Computed values

When CoMn(TeO3)2 (space group Cm, monoclinic) is calculated with r2SCAN+U, the calculated bandgap is 2.7 eV. We ran r²SCAN on TlSb (thallium antimonide) (space group Fm-3m, cubic) and found that its average volume per atom is 30 Å³ per atom. In experiments on TlSb (Pm-3m), the volume is 28.76 Å³/atom (diffraction). When KAsH2 (space group Imm2) is calculated with r²SCAN, the average volume per atom is 22 Å³ per atom. When ScTaCN (space group P4/nmm, tetragonal) (wavelength: 633, thickness: 10) is calculated with r2SCAN+rVV10, the smallest eigenvalue of the plasma frequency tensor is 1.17 eV, the optical reflectance for 633 nm light is 41 %, the quasi-static Q_LSPR (−ε_1/ε_2) at 633 nm is 0.25, the lightness L* is 66, the CIELAB red–green component is 0.00 and the b* value is 9. We ran PET-OMat-S (machine-learned potential) on hexagonal close-packed yttrium and found that its lowest ω_opt(Γ) (< 0 if imaginary) is 77.20 cm^-1. When CrB-type calcium monosilicide is calculated with r²SCAN, the 300 K resistivity of 8-nm-wide square nanowires calculated with the r²SCAN functional is 42.2 μΩ·cm and the electron–phonon resistivity ρ_e-ph at 300 K times mass density is 88.0 μΩ cm g/cm³. When ScAlN2 (space group P3m1) (-1.5% biaxial strain in the (0001) plane) is calculated with PBEsol, the calculated lowest direct band-gap energy E_dir is 3.079 eV. We ran PBE+D3(BJ) on a sheet of MoVS4 (space group Pmma) (2 layers) and found that its cleavage energy E_cl is 0.6 J m⁻². We ran r2SCAN+D4 on O (oxygen) (space group Aea2, orthorhombic) and found that its magnetization M is 0.0 μB/atom. We ran PBE on EuBeF4 (space group Cmcm, orthorhombic) and found that its ρ is 4.18 g/cm^3, its formation energy with respect to competing phases is 30 meV per atom and its cohesive energy is 5.22 eV per atom. We ran r2SCAN, from the optical spectrum on SrTaN2 (space group R-3m, rhombohedral) and found that its plasma frequency of the Drude term is 5.08 eV. When ThAu2Zn2 (space group I4/mmm, tetragonal) is calculated with PBEsol, the magnetization M is 0.0 μB/atom.